## CaCo₂SiO₆ (space group Pm)
r2SCAN+U results
net magnetic moment μ: 0.00 μB per atom

## ordered ScIn₀.₅Ga₀.₅ (space group P4/mmm)
DFT (r2SCAN) results
net magnetic moment μ: 0.00 μB per atom

## Ca₂GaON (space group P4/nmm)
DFT (r2SCAN) results
net magnetic moment μ: 0.00 μB per atom

## U₃Pd₃Sb₄ (space group I4̄3d)
DFT (PBE) results
net magnetic moment μ: 0.60 μB per atom

## Cs₃Tl₃WO₆ (space group R3)
DFT (r2SCAN) results
net magnetic moment μ: 0.00 μB per atom

## ErTiGe (space group P4/nmm)
DFT (PBE) results
remark: 4f moments left out
net magnetic moment μ: 0.05 μB per atom
measured: saturation moment per atom 2.767 μB (polycrystal, in a saturating field, 2 K, magnetisation isotherm up to 7 T)

## Mg₃SiO (space group Pm3̄m)
hybrid DFT (HSE06) results
net magnetic moment μ: 0.00 μB per atom

## LuNiIrB (space group P3₂12)
DFT (r2SCAN) results
net magnetic moment μ: 0.00 μB per atom